Computed values

- monoclinic SnH5C2PO3 in Cc: r²SCAN+rVV10 V/N 11.1 A^3/atom; vs lab value: volume = 11.57 Å³/atom (293 K, diffraction)
- trigonal Ge3Si2C in P3m1: PET-OMat-S (machine-learned potential) V/N 18.6 A^3/atom
- rhombohedral Ti2AuC in R3m: HSE12s V/N 13.7 A^3/atom
- Ba2CrNbO6 in P63/mmc: r²SCAN+U V/N 13.5 A^3/atom